First-principles data

Formula, Symmetry, Case, experimental value, Method, Remark, Result
MnBO₃, "P-1, #2", -, -, r2SCAN+U, -, formation energy -2.3 eV per atom
CrXeF₆, "P2₁/c, #14", -, -, r2SCAN+U+rVV10 and HSE06, -, electronic permittivity 2.45; ionic permittivity 2.02; refractive index 1.57; birefringence 0.210; reflectance below the gap 0.049; electronic polarisability 10.2 Å³ per formula unit
Ta₄Na₂O₁₁, "R-3c, #167", -, band gap = 4.3 eV (powder), r²SCAN, -, theoretical band gap 4.0 eV
InZnNbTi, "Pmmm, #47", -, -, r²SCAN, -, plasma frequency 4.06 eV; rms Fermi velocity 4.52 ×10⁵ m/s; resistivity times mean free path 14.8 ×10⁻¹⁶ Ω m²; lowest plasma frequency 3.07 eV; highest plasma frequency 4.50 eV; resistivity times mean free path along best axis 13.0 ×10⁻¹⁶ Ω m²
Fe2As, F-43m, -, -, r²SCAN, -, nearest neighbours (Fe–As) 2.41 Å; nearest neighbours (Fe–Fe) 2.41 Å
PtRhW₂, "Cmmm, #65", -, -, r²SCAN, -, mean Bader charge (W) 0.76 e; mean Bader charge (Rh) -0.56 e; mean Bader charge (Pt) -0.96 e
LiCsCN₂, "P2/c, #13", vacant Li site, -, r2SCAN with HSE06 band edges, further charges may be stable, unpaired electrons (charge 0) 1; unpaired electrons (charge -1) 0.00
BaB₂Te₂S₆, "P-1, #2", -, -, r2SCAN+rVV10 shifted to the HSE06 gap, -, theoretical onset above band gap 0.08 eV; onset of direct absorption at 10 per μm 1.42 eV; efficiency of an ideal solar cell 0.5 μm thick by direct absorption 30.6 %
GaP, -, pair made of a vacant Ga site and a substitutional Zn impurity at the Ga site, -, r²SCAN, the host may rearrange around Zn_Ga–v_Ga(-2); Zn_Ga–v_Ga can rearrange into a lower defect; v_Ga can rearrange into a lower defect, binding energy (positive if they attract) (Zn_Ga(-1) + v_Ga(-1) → Zn_Ga–v_Ga(-2)) -0.20 eV
ZnNi₃Si₂, "P6/mmm, #191", "neutral vacant Zn site, 36-atom cell, from the pure elements", -, HSE06, doubtful: it includes the strain energy of another functional's geometry, formation energy 1.9 eV
Zn₃PbTe₄, "R3m, #160", -, -, r2SCAN+D3(BJ), -, theoretical smallest direct gap 1.481 eV
MgCN₂, "R-3m, #166", "interstitial N, in the growth that favours it most", -, r2SCAN with HSE06 band edges, -, formation energy with Fermi level in mid gap 5.28 eV
rhombohedral perovskite NiLaO₃, -, -, -, r²SCAN, -, density of states within about 0.4 eV of the Fermi level 0.117 states/eV per atom; spin polarisation near the Fermi level 90.82 %; largest spin moment on one atom 1.008 μB
IrPdTe₄, "P2/m, #10", -, -, r2SCAN+rVV10, -, field gradient Vzz (Pd) 3.80 ×10²¹ V/m²; field gradient's asymmetry (Pd) 0.52; quadrupole coupling size (Pd) 60.7 MHz; highest NQR line (Pd) 17.4 MHz
chalcopyrite BeSiP₂, -, "substitutional Al impurity at the Be site, in the growth that favours it most", -, r2SCAN with HSE06 band edges, -, formation energy with Fermi level in mid gap 0.07 eV
purple plague (Al₂Au), -, "(111) slab, Al termination above Au", -, r²SCAN, -, outer atoms move out from slab middle (Al) -0.14 Å
ordered HfAuIn₀.₂₅Ga₀.₇₅, "P-43m, #215", at 1 GPa, -, PET-OMAD-S (machine-learned potential), -, lowest optical phonon at the zone centre (negative if imaginary) 81.36 cm⁻¹
ScGeO₅B, "Pnnm, #58", -, -, r²SCAN, -, magnetic moment 0.0 μB per atom
V₂NbC, "Cmcm, #63", -, -, r²SCAN, -, quadrupole coupling size (V) 2.31 MHz; highest NQR line (V) 0.458 MHz; field gradient Vzz (C) 0.72 ×10²¹ V/m²; field gradient's asymmetry (C) 0.07
Pd₉La₂Ca, "P4/mmm, #123", -, -, r²SCAN, -, absorption of a small sphere in water (400 to 700 nm) 11 μm²/μm³; absorption of a small sphere in water (700 to 1350 nm) 5.0 μm²/μm³
SnCu₂SeS₂, "Cmc2₁, #36", -, -, r²SCAN, -, magnetic moment 0.0 μB per atom
In₄Sr₃O₉, "R3, #146", -, -, PBEsol, -, electron effective mass 0.28 electron masses
ordered Sc₃Si₀.₅Ge₀.₅C, "Fm-3m, #225", -0.8% biaxial strain in the (001) plane, -, WC, -, density of states within about 0.2 eV of the Fermi level 0.467 states/eV per atom
RhCo₂Rb₂S₄, "Fmmm, #69", -, -, r2SCAN+SOC, -, magnetic anisotropy constant 0.14 MJ/m³; magnetic anisotropy energy 0.061 meV per magnetic atom; spin magnetisation 0.17 T